tetragonal AgCa2FeN (space group P4/mmm) was studied in r²SCAN, where its interband contribution to ε2 at 3 eV equals 6.2 and its interband contribution to ε2 at 5 eV equals 3.6. B1 rubidium bromide was studied in revPBE+D3, where its E_form equals -1.82 eV atom⁻¹. Measurements on it find a formation enthalpy of -389.2 kJ/mol (298 K, thermochemical table). Within r2SCAN+rVV10 with HSE06 band edges, orthorhombic LaFeO3(001)/hexagonal Si3N4(10-10) is found to have a VBM of the film relative to the substrate of -1.62 eV and a CBM of the film relative to the substrate of -3.75 eV. Ti4CrIr3 (space group P4/mmm) was studied in r²SCAN, where its interband contribution to ε2 at 3 eV equals 20 and its interband contribution to ε2 at 5 eV equals 15. AgRh(SO4)2 (space group C2/m) was studied in r2SCAN + SOC, where its intrinsic thermopower along the most conductive direction at 900 K equals -366 μV K⁻¹, its intrinsic Seebeck coefficient along the second most conductive axis at 900 K equals 859 μV K⁻¹ and its undoped Seebeck coefficient along the third-best conducting direction at 900 K equals -623 μV K⁻¹. Within r²SCAN, monoclinic Cu2Li3O6Pt (space group C2/m) is found to have a net magnetization of 0.32 T and a Fermi-level spin polarization of -100 %. orthorhombic AlLu2Pt (space group Amm2) was studied in HSE06, where its DOS near EF (about ±0.2 eV) equals 0.703 states/eV per atom and its avg. Fermi velocity vF equals 4.006 10⁵ m/s. CsYSeS (space group P63mc) was studied in r2SCAN+rVV10, where its conduction-band effective mass equals 0.51 mₑ. Within r²SCAN, hexagonal Bi2Mg6Ni (space group P-62m) is found to have an intraband plasma frequency of 4.14 eV, an RMS Fermi velocity of 11.2 ×10⁵ m/s, a resistivity–mean free path product (ρλ) of 33.5 ×10⁻¹⁶ Ω m², a smallest principal plasma frequency of 1.03 eV, a ħω_p (max) of 7.03 eV and a ρ0λ along the best axis of 11.8 ×10⁻¹⁶ Ω m². 1L-SnSe in contact with TaC(100) was studied in r2SCAN+rVV10 with HSE06 band edges (remark: the sheet didn't stay whole; this method failed a lab check: a barrier's change between two contacts, against spectra), where its n-type barrier height equals 0.341 eV and its p-type barrier height equals 1.204 eV. Within GGA-PBEsol, chalcopyrite copper gallium sulfide (space group I-42d) (-0.75% uniaxial strain parallel to [100]) is found to have a conduction-band effective mass of 0.13 mₑ. Experimentally, unstrained CuGaS2 (I-42d) has an electron mass of 0.13 m_e (phase-shift-difference). The C 1s photoelectron line of anti-CdI2-type tantalum hemicarbide (reference: graphite, in space group 194) was studied in r²SCAN, where its binding energy with respect to EF equals 282.86 eV, its core-level binding energy shift equals -1.54 eV, its initial-state component of the XPS chemical shift equals -0.55 eV and its BE shift due to core-hole screening equals -0.99 eV. tetragonal Ti5Si4(001) on a tetragonal OsAl2(001) substrate was studied in r2SCAN+rVV10, where its shortest nearest-neighbour distance across the interface equals 2.37 Å and its interfacial dipole shift equals 0.52 eV. hexagonal CuEr3GeS7 (space group P63) was studied in HSE06 (remark: 4f levels left out), where its theoretical direct band gap equals 2.76 eV. monoclinic silicon monotelluride (space group C2) was studied in r2SCAN+rVV10, where its elastic stiffness constant C46 equals 2.6 GPa. Within r²SCAN, trigonal C3N3Ti8Zn2 (space group P-3m1) is found to have an EFG tensor eigenvalue Vzz for Zn of -9.58 ×10²¹ V/m², an asymmetry parameter of the electric field gradient at Zn of 0.00, an abs(CQ) for Zn of 28.3 MHz and a highest ν_NQR(Zn) of 8.48 MHz.